Computed values

## nickel monoboride (NiB) [Pnma]
PET-OMAD-S (machine-learned potential) results
lowest optical phonon at the zone centre (negative if imaginary): 178.0 cm⁻¹
mean linear thermal expansion coefficient at 300 K: 8.928 10⁻⁶/K
mean Grüneisen parameter at 300 K: 1.842
heat capacity at constant pressure at 300 K: 37.66 J/(mol K)
entropy at 298.15 K: 34.54 J/(mol K)
lab value: NiB (Cmcm): heat capacity = 34.63 J/(mol K) (298.15 K), standard entropy = 30.13 J/(mol K) (298.15 K)

## TlBiS2 [R-3m]
PBEsol results
lowest optical phonon at the zone centre (negative if imaginary): 42.86 cm⁻¹
mean linear thermal expansion coefficient at 300 K: 19.40 10⁻⁶/K
mean Grüneisen parameter at 300 K: 1.809
heat capacity at constant pressure at 300 K: 99.36 J/(mol K)
entropy at 298.15 K: 179.08 J/(mol K)

## NaSnAs [P63mc]
PBEsol results
lowest optical phonon at the zone centre (negative if imaginary): 33.84 cm⁻¹
mean linear thermal expansion coefficient at 300 K: 18.89 10⁻⁶/K
thermal expansion coefficient across the c axis at 300 K: 13.83 10⁻⁶/K
thermal expansion coefficient along the c axis at 300 K: 29.00 10⁻⁶/K
mean Grüneisen parameter at 300 K: 1.086
heat capacity at constant pressure at 300 K: 73.59 J/(mol K)

## TaHfC2 [P4/mmm]
PBEsol results
lowest optical phonon at the zone centre (negative if imaginary): 163.0 cm⁻¹
mean linear thermal expansion coefficient at 300 K: 5.382 10⁻⁶/K
thermal expansion coefficient across the c axis at 300 K: 5.561 10⁻⁶/K
thermal expansion coefficient along the c axis at 300 K: 5.026 10⁻⁶/K
mean Grüneisen parameter at 300 K: 1.808
heat capacity at constant pressure at 300 K: 75.12 J/(mol K)
lab value: TaHfC2 (alloy, Fm-3m): linear thermal expansion coefficient = 7.41 10⁻⁶/K (95.7% dense, 298 to 2273 K)

## Cu2Pt [Fd-3m]
PET-OMAD-S (machine-learned potential) results
lowest optical phonon at the zone centre (negative if imaginary): 58.96 cm⁻¹
mean linear thermal expansion coefficient at 300 K: 13.93 10⁻⁶/K
mean Grüneisen parameter at 300 K: 2.678
heat capacity at constant pressure at 300 K: 72.90 J/(mol K)
entropy at 298.15 K: 110.04 J/(mol K)

## wurtzite cadmium monosulfide (CdS)
PBEsol results
lowest optical phonon at the zone centre (negative if imaginary): 44.09 cm⁻¹
mean linear thermal expansion coefficient at 300 K: 3.553 10⁻⁶/K
mean Grüneisen parameter at 300 K: 0.422
heat capacity at constant pressure at 300 K: 46.34 J/(mol K)
entropy at 298.15 K: 72.84 J/(mol K)
lab value: linear thermal expansion coefficient = 4 10⁻⁶/K (wurtzite), Grüneisen parameter = 0.61 (298 K), heat capacity = 47.3 J/(mol K) (298 K), standard entropy = 71 J/(mol K) (wurtzite, 298 K)

## calcite lutetium orthoborate (LuBO3) [R-3c]
PBEsol results
lowest optical phonon at the zone centre (negative if imaginary): 97.53 cm⁻¹
mean linear thermal expansion coefficient at 300 K: 2.217 10⁻⁶/K
mean Grüneisen parameter at 300 K: 0.405
heat capacity at constant pressure at 300 K: 82.50 J/(mol K)
entropy at 298.15 K: 90.25 J/(mol K)
lab value: linear thermal expansion coefficient = 11.69 10⁻⁶/K (along c, 293 K, high-temperature powder XRD)

## sellaite (magnesium difluoride) (MgF2)
PBEsol results
lowest optical phonon at the zone centre (negative if imaginary): 84.16 cm⁻¹
mean linear thermal expansion coefficient at 300 K: 9.827 10⁻⁶/K
thermal expansion coefficient across the c axis at 300 K: 8.074 10⁻⁶/K
thermal expansion coefficient along the c axis at 300 K: 13.33 10⁻⁶/K
mean Grüneisen parameter at 300 K: 0.936
heat capacity at constant pressure at 300 K: 61.56 J/(mol K)
lab value: linear thermal expansion coefficient = 11 10⁻⁶/K (295 K, compiled room-temperature measurements), linear thermal expansion coefficient = 8.9 10⁻⁶/K (in the basal plane), linear thermal expansion coefficient = 14.2 10⁻⁶/K (along c, 300 K), Grüneisen parameter = 1.207 (rutile, 298 K, using Hill average bulk modulus, pulse ultrasonic), heat capacity = 61.59 J/(mol K) (sellaite, 298 K)

## B20 ruthenium monosilicide (RuSi)
PBEsol results
lowest optical phonon at the zone centre (negative if imaginary): 162.8 cm⁻¹
mean linear thermal expansion coefficient at 300 K: 5.601 10⁻⁶/K
mean Grüneisen parameter at 300 K: 1.402
heat capacity at constant pressure at 300 K: 43.20 J/(mol K)
entropy at 298.15 K: 44.86 J/(mol K)

## NaZn2 [Fd-3m]
PET-OMAD-S (machine-learned potential) results
lowest optical phonon at the zone centre (negative if imaginary): 96.12 cm⁻¹
mean linear thermal expansion coefficient at 300 K: 37.17 10⁻⁶/K
mean Grüneisen parameter at 300 K: 1.982
heat capacity at constant pressure at 300 K: 77.10 J/(mol K)
entropy at 298.15 K: 118.11 J/(mol K)

## HfSiSe [P4/nmm]
PBEsol results
lowest optical phonon at the zone centre (negative if imaginary): 96.26 cm⁻¹
mean linear thermal expansion coefficient at 300 K: 8.893 10⁻⁶/K
mean Grüneisen parameter at 300 K: 1.538
heat capacity at constant pressure at 300 K: 69.00 J/(mol K)
entropy at 298.15 K: 85.62 J/(mol K)

## w-aluminium nitride (AlN)
PET-OMAD-S (machine-learned potential) results
lowest optical phonon at the zone centre (negative if imaginary): 224.5 cm⁻¹
mean linear thermal expansion coefficient at 300 K: 3.367 10⁻⁶/K
thermal expansion coefficient across the c axis at 300 K: 4.190 10⁻⁶/K
thermal expansion coefficient along the c axis at 300 K: 1.720 10⁻⁶/K
mean Grüneisen parameter at 300 K: 0.799
heat capacity at constant pressure at 300 K: 30.84 J/(mol K)
lab value: linear thermal expansion coefficient = 4.4 10⁻⁶/K (ceramic, >99.8% purity), linear thermal expansion coefficient = 5.27 10⁻⁶/K (hexagonal, in the basal plane, 293 to 1073 K), linear thermal expansion coefficient = 4.15 10⁻⁶/K (hexagonal, along c), heat capacity = 29.8 J/(mol K) (wurtzite)

## ordered In0.25Al0.75P [P-4m2]
PET-OMAD-S (machine-learned potential) results
lowest optical phonon at the zone centre (negative if imaginary): 69.12 cm⁻¹
mean linear thermal expansion coefficient at 300 K: 3.220 10⁻⁶/K
mean Grüneisen parameter at 300 K: 0.460
heat capacity at constant pressure at 300 K: 42.56 J/(mol K)
entropy at 298.15 K: 48.74 J/(mol K)

## GaN3Sc2 [I4/mmm]
PET-OMAD-S (machine-learned potential) results
lowest optical phonon at the zone centre (negative if imaginary): 84.29 cm⁻¹
mean linear thermal expansion coefficient at 300 K: 11.46 10⁻⁶/K
thermal expansion coefficient across the c axis at 300 K: 14.21 10⁻⁶/K
thermal expansion coefficient along the c axis at 300 K: 5.947 10⁻⁶/K
mean Grüneisen parameter at 300 K: 2.329
heat capacity at constant pressure at 300 K: 118.56 J/(mol K)

## defect chalcopyrite zinc selenogallate (ZnGa2Se4)
PET-OMAD-S (machine-learned potential) results
lowest optical phonon at the zone centre (negative if imaginary): 77.34 cm⁻¹
mean linear thermal expansion coefficient at 300 K: 10.66 10⁻⁶/K
mean Grüneisen parameter at 300 K: 0.783
heat capacity at constant pressure at 300 K: 166.53 J/(mol K)
entropy at 298.15 K: 254.80 J/(mol K)
lab value: ZnGa2Se4 (phase not stated): heat capacity = 166.6 J/(mol K) (300 K, smoothed values)

## InI [Cmcm], at 4 GPa
PET-OMAD-S (machine-learned potential) results
lowest optical phonon at the zone centre (negative if imaginary): 34.60 cm⁻¹
mean linear thermal expansion coefficient at 300 K: 19.48 10⁻⁶/K
mean Grüneisen parameter at 300 K: 1.788
heat capacity at constant pressure at 300 K: 50.82 J/(mol K)
entropy at 298.15 K: 104.62 J/(mol K)
lab value: InI (Cmcm) at ambient pressure: linear thermal expansion coefficient = 66 10⁻⁶/K (along c, 298 to 498 K, X-ray diffraction), heat capacity = 52.7 J/(mol K) (single crystal, 300 K), standard entropy = 31 cal/(mol K) (298 K)

## ordered In0.25Al0.75As [R3m]
PBEsol results
lowest optical phonon at the zone centre (negative if imaginary): 41.25 cm⁻¹
mean linear thermal expansion coefficient at 300 K: 4.416 10⁻⁶/K
mean Grüneisen parameter at 300 K: 0.576
heat capacity at constant pressure at 300 K: 45.26 J/(mol K)
entropy at 298.15 K: 60.66 J/(mol K)